Researchers measured MnPH6NO5 (Pmn21, Z = 2, 2 K, diffraction) and found that its unit cell volume is 246 Å³.

When CdH6C6INO3 (P-1, 36 atoms per cell, 296 K, diffraction) is measured, the unit cell volume is 471 Å³.

When LiRhF6 (R-3, hexagonal axes, 24 atoms per cell, 299 K, synchrotron powder XRD) is measured, the unit cell volume is 296 Å³.

When C5H13O7N (P21, 52 atoms per cell, 120 K, diffraction) is measured, the unit cell volume is 433 Å³.

Researchers measured CuH8C4N2Cl2O4 (C2/c, 84 atoms per cell, 150 K, diffraction) and found that its unit cell volume is 892 Å³.

Researchers measured Hf5Ge3 (hexagonal, P63/mcm, Z = 2) and found that its unit cell volume is 297 Å³.

When Fe2Se3O9 (P63/m, Z = 2, 293 K, diffraction) is measured, the unit cell volume is 393 Å³.

Researchers measured Tl2O3 (avicennite, bixbyite type, Ia-3, 80 atoms per cell) and found that its unit cell volume is 1160 Å³.